SnTe$_2$ in P6$_3$mc | r2SCAN+rVV10 | E$_{hull}$: 43 meV atom⁻¹ | atomization energy per atom: 2.98 eV/atom | DOS at the Fermi level: 0.29 per eV per atom | band-structure Sommerfeld coefficient γ$_{band}$: 2.07 mJ/(mol K²) | density ρ: 6.53 g/cm3 | DFT+SOC formation energy: -0.157 eV/atom
Mg$_2$Pd$_5$Si$_3$ in Cmc2$_1$ | r²SCAN | E$_{hull}$: 36 meV atom⁻¹ | atomization energy per atom: 4.41 eV/atom | DOS at the Fermi level: 0.30 per eV per atom | band-structure Sommerfeld coefficient γ$_{band}$: 7.0 mJ/(mol K²) | density ρ: 7.28 g/cm3
Y$_6$C$_2$I$_7$ in C2/m | r2SCAN+rVV10 | E$_{hull}$: 0.0 meV atom⁻¹ | atomization energy per atom: 4.75 eV/atom | DOS at the Fermi level: 0.26 per eV per atom | band-structure Sommerfeld coefficient γ$_{band}$: 9.3 mJ/(mol K²) | density ρ: 5.46 g/cm3 | DFT+SOC formation energy: -1.289 eV/atom
La$_2$Rh$_4$As$_3$P in P-4m2 | r²SCAN | E$_{hull}$: 43 meV atom⁻¹ | atomization energy per atom: 5.27 eV/atom | DOS at the Fermi level: 0.54 per eV per atom | band-structure Sommerfeld coefficient γ$_{band}$: 12.8 mJ/(mol K²) | density ρ: 8.60 g/cm3
Ti$_2$Nb$_4$Mo$_3$ in P-3m1 | r²SCAN | E$_{hull}$: 54 meV atom⁻¹ | atomization energy per atom: 5.82 eV/atom | DOS at the Fermi level: 1.21 per eV per atom | band-structure Sommerfeld coefficient γ$_{band}$: 25.74 mJ/(mol K²) | density ρ: 8.31 g/cm3
YB2C2 in I4/mcm | r²SCAN | E$_{hull}$: 13 meV atom⁻¹ | atomization energy per atom: 6.87 eV/atom | DOS at the Fermi level: 0.15 per eV per atom | band-structure Sommerfeld coefficient γ$_{band}$: 1.80 mJ/(mol K²) | density ρ: 4.37 g/cm3 [measured: YB2C2 (P4/mbm): Sommerfeld coefficient 3.15 mJ/(mol K²) (below 1.6 K, by heat capacity, on a textured polycrystal)]
Fe$_3$Ni in R-3m | r²SCAN | E$_{hull}$: 20 meV atom⁻¹ | atomization energy per atom: 4.71 eV/atom | DOS at the Fermi level: 0.52 per eV per atom | band-structure Sommerfeld coefficient γ$_{band}$: 4.92 mJ/(mol K²) | density ρ: 8.16 g/cm3
Ba$_2$CuAsP in Cmc2$_1$ | r2SCAN+rVV10 | E$_{hull}$: 112 meV atom⁻¹ | atomization energy per atom: 3.99 eV/atom | DOS at the Fermi level: 0.52 per eV per atom | band-structure Sommerfeld coefficient γ$_{band}$: 6.15 mJ/(mol K²) | density ρ: 5.06 g/cm3
Ba$_2$Au$_4$BiSb$_3$ in P-4m2 | r2SCAN+rVV10 | E$_{hull}$: 9 meV atom⁻¹ | atomization energy per atom: 3.71 eV/atom | DOS at the Fermi level: 0.40 per eV per atom | band-structure Sommerfeld coefficient γ$_{band}$: 9.5 mJ/(mol K²) | density ρ: 10.12 g/cm3 | DFT+SOC formation energy: -0.644 eV/atom
PdGaSn$_3$ in C2/m | r²SCAN | E$_{hull}$: 158 meV atom⁻¹ | atomization energy per atom: 3.45 eV/atom | DOS at the Fermi level: 0.31 per eV per atom | band-structure Sommerfeld coefficient γ$_{band}$: 3.65 mJ/(mol K²) | density ρ: 7.63 g/cm3 | DFT+SOC formation energy: -0.100 eV/atom
V$_5$P$_3$N in P6$_3$/mcm | r²SCAN | E$_{hull}$: 95 meV atom⁻¹ | atomization energy per atom: 5.19 eV/atom | DOS at the Fermi level: 0.59 per eV per atom | band-structure Sommerfeld coefficient γ$_{band}$: 12.42 mJ/(mol K²) | density ρ: 5.86 g/cm3
CoRuSb$_6$ in C2/m | r²SCAN | E$_{hull}$: 39 meV atom⁻¹ | atomization energy per atom: 3.43 eV/atom | DOS at the Fermi level: 0.64 per eV per atom | band-structure Sommerfeld coefficient γ$_{band}$: 12.08 mJ/(mol K²) | density ρ: 7.62 g/cm3 | DFT+SOC formation energy: -0.139 eV/atom
LiEu$_2$Ge$_3$ in Pnnm | r²SCAN | E$_{hull}$: 4 meV atom⁻¹ | atomization energy per atom: 3.63 eV/atom | DOS at the Fermi level: 0.61 per eV per atom | band-structure Sommerfeld coefficient γ$_{band}$: 8.70 mJ/(mol K²) | density ρ: 6.24 g/cm3
Sr2Pt3AgGe4 in P-4m2 | r²SCAN | E$_{hull}$: 22 meV atom⁻¹ | atomization energy per atom: 4.63 eV/atom | DOS at the Fermi level: 0.42 per eV per atom | band-structure Sommerfeld coefficient γ$_{band}$: 9.9 mJ/(mol K²) | density ρ: 9.59 g/cm3 | DFT+SOC formation energy: -0.712 eV/atom
Np$_2$AsON in P3m1 | r²SCAN | E$_{hull}$: 0.0 meV atom⁻¹ | atomization energy per atom: 5.97 eV/atom | DOS at the Fermi level: 0.17 per eV per atom | band-structure Sommerfeld coefficient γ$_{band}$: 2.05 mJ/(mol K²) | density ρ: 10.95 g/cm3 | DFT+SOC formation energy: -2.137 eV/atom
Ag$_2$Ga$_3$Al$_6$ in R-3m | r²SCAN | E$_{hull}$: 56 meV atom⁻¹ | atomization energy per atom: 3.21 eV/atom | DOS at the Fermi level: 0.36 per eV per atom | band-structure Sommerfeld coefficient γ$_{band}$: 9.2 mJ/(mol K²) | density ρ: 5.38 g/cm3